Calculations on amorphous HfO2-Nb2O5-TiO2 (22.6 mol% TiO2 and 13 mol% Nb2O5, balance HfO2) with r2SCAN+rVV10 (remark: a learned potential made the glass; this method failed its lab check; its conductivities tend to be low) yield a Allen-Feldman thermal conductivity at 300 K of 0.838 W/(m K) and a thermal diffusivity at 300 K of 0.337 mm²/s.

With BEEF-vdW, we obtain for Hg2Zn3Se4Te (R3m) (remark: without LO-TO splitting) a highest zone-center phonon of 209 cm-1.

With r2SCAN+rVV10, we obtain for In6GaBi2 (Amm2) a unscreened plasma energy of free electrons of 5.43 eV, a least unscreened plasma energy over polarisations of 5.24 eV, a lowest plasmon of 11.61 eV, a plasmonic quality −ε1/ε2 at 633 nm of 0.84, a sunlight absorbed by an opaque piece of 21 % and a daylight through a 10 nm film of 12 %.

Calculations on a BaSb2O6(11-20)/cubic CdS(100) junction with r2SCAN+rVV10 with HSE06 band edges yield a valence offset (film less substrate) of -1.80 eV and a conduction offset (film less substrate) of 0.954 eV.

Calculations on a (11-22) slab of U3TiGe5 (P63/mcm) with r2SCAN yield a work function of 3.85 eV.

Calculations on C15 LaPt2 with revPBE+D3 yield a volume of 19.2 Å³/atom. As measured, it has a volume of 19.63 Å³/atom (diffraction).

Calculations on La2FeZnO6 (R-3) (at 15 GPa) with r2SCAN (remark: doubtful) yield a lowest optical phonon at the zone centre (negative if imaginary) of 38.85 cm⁻¹.

With r2SCAN+rVV10 shifted to the HSE06 gap, we obtain for Tl3Sm2DyS6 (C2/m) a refractive index at long wavelengths of 2.59, an electronic permittivity of 6.72, a refractive index at 589 nm of 2.78, a birefringence at long wavelengths of 0.057, a birefringence at 589 nm of 0.072 and an onset of direct absorption at 1 per μm of 3.07 eV.

Calculations on the Au(110)/1L-Bi2Se3 contact with r2SCAN+rVV10 yield a unrelaxed work of separation of 0.803 J/m², a spacing of 2.35 Å, a work function of the contact of 5.02 eV and a change of vacuum level on adding the sheet of -0.338 eV.

Calculations on Ta3WMo (P-1) with r2SCAN yield an elastic constant (C24) of -5.0 GPa, an elastic constant (C25) of 6.3 GPa, an elastic constant (C26) of -11.9 GPa, an elastic constant (C34) of 8.6 GPa, an elastic constant (C35) of 9.7 GPa and an elastic constant (C36) of -3.0 GPa.

Calculations on YTaO4 (I41/amd) with r2SCAN yield a volume of 14.6 Å³/atom. In the lab, YTaO4 (P2/c) shows a volume of 12.25 Å³/atom (diffraction).

With r2SCAN, we obtain for LaFe2GeP (I4mm) a volume of 17.3 Å³/atom.

With r2SCAN+SOC, we obtain for Ag2HgSiSeS3 (Cm) (remark: The undoped crystal's own electrons and holes change the coefficient by 10 μV/K or more up to 10¹⁸ per cm³ at 600 K and up to 10¹⁹ at 900 K, and the second set's often at heavier doping and lower temperature too. Those values, of which some even have their sign reversed, hang on the gap, and on giving electrons and holes the same relaxation time. r2SCAN usually makes a gap too narrow. HSE06 gives these bands a gap of 1.33 eV) a undoped Seebeck coefficient with scattering by density of states (600 K) of -560 μV/K and a undoped Seebeck coefficient with scattering by density of states (900 K) of -369 μV/K.

With r2SCAN, we obtain for a dilute Ag solute in ZrPtGe (Pnma) (remark: it replaces Pt; with a chemical potential of -1.44 eV for the replaced atom) a heat of solution from its element of 0.51 eV.

With r2SCAN, we obtain for Sc2ZnIn (P4/mmm) a unscreened plasma energy of free electrons of 3.31 eV, a least unscreened plasma energy over polarisations of 2.95 eV, a lowest plasmon of 13.06 eV, a plasmonic quality −ε1/ε2 at 633 nm of 0.03, a sunlight absorbed by an opaque piece of 47 % and a daylight through a 10 nm film of 24 %.

Calculations on a (011) slab of MgSb2 (Immm) with r2SCAN+rVV10 yield a surface energy of 0.44 J/m2.

Calculations on Pr2TaNbO8 (C2) with HSE06 yield a volume of 13.5 Å³/atom.

Calculations on amorphous Te53Ge40S7 with r2SCAN+rVV10 (remark: a learned potential made the glass; this method failed its lab check; its conductivities tend to be low) yield a Allen-Feldman thermal conductivity at 300 K of 0.153 W/(m K) and a thermal diffusivity at 300 K of 0.120 mm²/s.

With r2SCAN+SOC, we obtain for n-type carriers in CaLaGaO4 (Pnma) a Seebeck coefficient at 900 K (doping 1e+18 per cm³) of -545 μV/K, a Seebeck coefficient at 900 K (doping 1e+19 per cm³) of -349 μV/K and a Seebeck coefficient at 900 K (doping 1e+20 per cm³) of -166 μV/K.

With r2SCAN+rVV10 with HSE06 band edges, we obtain for Br on S's site in 2H-MoS2 (P63/mmc) (in the growth that favours it most) a formation energy with Fermi level at valence band top (charge +1) of 0.60 eV, a formation energy with Fermi level at valence band top (charge 0) of 1.59 eV and a formation energy with Fermi level at valence band top (charge -1) of 2.98 eV.

With r2SCAN+rVV10 with HSE06 band edges, we obtain for Tm incorporated on the Mg sublattice in trigonal Mg3Sb2 (at (0, 0, 0) on Wyckoff site 1a, growth optimized to form this defect) a formation energy with Fermi level in mid gap of 0.00 eV.

Calculations on the (001) surface of V3B3C (Cmcm) (4.4 Å film) with optB88-vdW yield a theoretical band gap of 0.00 eV.

With WC, we obtain for Zn7Se5Te2 (R3m) (remark: doubtful: it includes the strain energy of another functional's geometry) a formation energy of -0.48 eV/atom.

With r2SCAN+rVV10, we obtain for the NiAl(110)/trigonal SiO2(01-11) interface (remark: this method failed a lab check: work of separation) a work of separation of 1.01 J/m².

With r2SCAN, we obtain for Sc2FeIr5B2 (P4/mbm) a shear modulus of 117 GPa, a Young's modulus of 304 GPa, a Poisson ratio of 0.30, a density of 14.1 g/cm³, a hydrostatic bulk modulus of 251 GPa and a universal anisotropy index of 0.25.

With r2SCAN+rVV10, we obtain for the cubic CuI(100)/PbZrO3(001) interface a work of separation of 0.729 J/m², a shortest distance across of 1.90 Å and an interface dipole of 1.00 eV.

With HSE06, we obtain for La on Hf's site next to Si on Hf's site in HfZrO4 (Pc) (an ordered alloy) (remark: La_Hf–Si_Hf(-1) can rearrange into a lower defect) a metastable transition level above valence band (-1/-2) of 5.38 eV and a metastable transition level below conduction band (-1/-2) of 0.20 eV.

With r2SCAN+U and HSE06, we obtain for BaMo2F8 (Immm) a static dielectric constant of 6.8.

With r2SCAN+rVV10 and r2SCAN, we obtain for Ca2SnTe3 (Immm) a strongest infrared line of 50 cm-1, a strongest infrared line's intensity of 626 km/mol, a total infrared intensity of 2256 km/mol and a highest polar longitudinal frequency of 208 cm-1.

Calculations on Sr3La3Si4 (Amm2) with r2SCAN yield a bulk modulus of 48 GPa.

Calculations on NiAs-type BeTe (P63/mmc) with HSE12 yield a density of states within about 0.2 eV of the Fermi level of 0.076 states/eV per atom.

With r2SCAN+SOC, we obtain for holes in BiI3 (P-31m) (remark: The undoped crystal's own electrons and holes change the coefficient by 10 μV/K or more up to 10¹⁸ per cm³ at 900 K, and the second set's often at heavier doping and lower temperature too. Those values hang on the gap, and on giving electrons and holes the same relaxation time. r2SCAN usually makes a gap too narrow. HSE06 gives these bands a gap of 1.53 eV) a Seebeck coefficient at 600 K (doping 1e+18 per cm³) of 733 μV/K, a Seebeck coefficient at 600 K (doping 1e+19 per cm³) of 535 μV/K, a Seebeck coefficient at 600 K (doping 1e+20 per cm³) of 339 μV/K and a Seebeck coefficient at 600 K (doping 1e+21 per cm³) of 156 μV/K.